Simulation summary

Formula; Symmetry; Case; Functional; Remark; Result; measured
RbTl2Sn2Cl7; #44; 119Sn Mössbauer spectrum; r2SCAN+rVV10; -; "Sn isomer shift δ (vs. CaSnO3 or SnO2) 3.77 mm/s; quadrupole splitting ΔE_Q of Sn 0.99 mm/s; principal component of the electric field gradient at the tin site -11.7 ×10²¹ V/m²; EFG asymmetry parameter η at the Sn site 0.36"; -
AlTaO4; #12; silicon substituting for aluminum; r2SCAN with HSE06 band edges; further charges may be stable; 300 K emission peak width (FWHM) for capture of a VBM hole by the 0 charge state 0.70 eV; -
SrRuO3 (001); #11; O termination above RuO; r2SCAN; -; "occupied surface-state energy relative to the VBM 0.21 eV; isotropic part of the surface stress tensor (positive for tension) 2.7 N/m"; -
Ba2IrPtO6; #225; -; CHGNet 0.3.0 (machine-learned potential); -; "elastic modulus C11 -69.03 GPa; elastic modulus C12 152.6 GPa; elastic modulus C44 28.85 GPa"; -
TiRhCoTl; #119; on the lattice of TiRhCoCd; WC; -; calculated bandgap 0.0 eV; -
scheelite-type PbWO4; I41/a; -; rev-vdW-DF2; -; formation energy from the elements -2.0 eV/atom; formation enthalpy -1121 kJ/mol (298 K, Kubaschewski's thermochemical tables)
tungsten/silicon(001) contact; -; -; r2SCAN with HSE06 band edges; -; "electron injection barrier 0.44 eV; hole injection barrier 0.68 eV"; W on Si: Schottky barrier for electrons 0.66 eV (n-type, donor density 2.7e15 cm-3, capacitance-voltage), Schottky barrier for holes 0.45 eV (p-type)
amorphous In83Si17 oxide; -; -; r2SCAN+rVV10; "a learned potential made the glass; this method failed its lab check; its conductivities tend to be low"; "κ_AF at 300 K 0.707 W/mK; thermal diffusivity (300 K) 0.294 mm²/s"; -
Lu0.25Sc0.75VO4; #141; randomly substituted solid solution; HSE06; -; "calculated E_g^SOC 4.23 eV; calculated E_g bowing factor 0.09 eV"; -
C10H22O4SeSn2; P-1; -; r2SCAN+rVV10; -; "exfoliation energy normalised by in-plane area 10.8 meV/Å^2; E_exfol/atom 21 meV per atom; work function difference ΔΦ between the two faces of the monolayer 0.10 eV"; -
Mn2RuIr; P4/mmm; -; r2SCAN; -; "volume dependence of the magnetic moment, ∂ln m/∂ln V 1.05; incompressibility K 207 GPa"; -
BaZrAs2; P63/mmc; -; MS-PBEl; -; D(E) averaged from about 0.2 eV below to about 0.2 eV above E_F 0.176 states/eV per atom; -
Ba2CaCuMo2F14; #15; -; r2SCAN+U; -; "magnetic moment on the copper atom -0.74 μ_B; magnetic moment on the molybdenum atom 1.69 μ_B"; -
Ni3Si; #221; +2% uniaxial strain along [110]; HSE03; -; min. optical phonon freq. at Γ (imag. as negative) 188.3 cm^-1; -
Bi3(TeO6)(BO3); #173; tin substituting for bismuth, in the growth that favours it most; r2SCAN with HSE06 band edges; -; "E_form at the VBM (q = 0) 2.15 eV; E_form at the VBM (q = -1) 4.35 eV"; -
Ba3Ir2Ga3; #63; -; r2SCAN; -; "Ba 5p electron count per atom (filled states) 5.9; occupied Ba 5p band center relative to the Fermi level -13.92 eV; Ir 5d electron count per atom (filled states) 8.3; occupied Ir 5d band center relative to the Fermi level -2.34 eV; Ga 4s electron count per atom (filled states) 1.5; occupied Ga 4s band center relative to the Fermi level -6.29 eV"; -